DFT results

Q: What does r2SCAN+rVV10 give for YPu₂I₆ (C2/m)?
A: The atomic volume is 37.9 Å³ per atom.

Task: estimate the vdW-DF3-opt1 result for NbGeO₄ (P4̄2₁m) (2 + 2 superlattice).
Answer: atomic volume 10.9 Å³ per atom

Task: estimate the DFT-PBEsol result for Co₄Al₃Si (P4/mmm).
Answer: atomic volume 11.0 Å³ per atom

Task: estimate the DFT-r2SCAN result for Ba₆MgSi₂ (Immm).
Answer: atomic volume 44.7 Å³ per atom

Q: What does HSE06+D3 give for Rb2Te5 (C2/m)?
A: The atomic volume is 36.3 Å³ per atom.

Task: estimate the DFT-HSE06 result for ordered W₀.₅Mo₀.₅Al₅ (P312).
Answer: atomic volume 15.2 Å³ per atom

Task: estimate the DFT-HSE06 result for ordered In₀.₅Ga₀.₅N (R3m).
Answer: atomic volume 13.4 Å³ per atom

In experiments on PdSe (P42/mbc), the volume is 19.50 Å³/atom (153 K, diffraction).
Task: estimate the DFT-r2SCAN result for PdSe (R3m).
Answer: atomic volume 19.3 Å³ per atom

Q: What does MACE-MPA-0 (machine-learned potential) give for Na2H2ClF3 (Pm) (+4.5% biaxial strain in the (001) plane)?
A: The atomic volume is 16.4 Å³ per atom.

Task: estimate the DFT-r2SCAN result for Sr2Ni4Ga3Ge (P-4m2).
Answer: atomic volume 17.5 Å³ per atom

Q: What does r2SCAN+rVV10 give for RbTl₂Br₃ (Immm)?
A: The atomic volume is 37.2 Å³ per atom.

When unstrained RuB2 (Pmmn) is measured, the volume is 8.97 Å³/atom (diffraction).
Q: What does DFT-PBEsol give for RuB₂ (Pmmn) (-0.5% biaxial strain in the (100) plane)?
A: The atomic volume is 8.8 Å³ per atom.

Task: estimate the DFT-PBEsol result for ordered ScAgCuIn₀.₅Ga₀.₅ (P4̄m2) (3 + 3 superlattice).
Answer: atomic volume 16.5 Å³ per atom

Task: estimate the DFT-r2SCAN result for Sc₂TcGe₂ (C2/m).
Answer: atomic volume 18.4 Å³ per atom

Task: estimate the DFT-r2SCAN result for Mg4ZrAg5 (P4/mmm) (-1% biaxial strain in the (110) plane).
Answer: atomic volume 18.1 Å³ per atom

Q: What does DFT-HSE06 give for ordered Cu₂SiTe₀.₅Se₂.₅ (P1)?
A: The atomic volume is 21.9 Å³ per atom.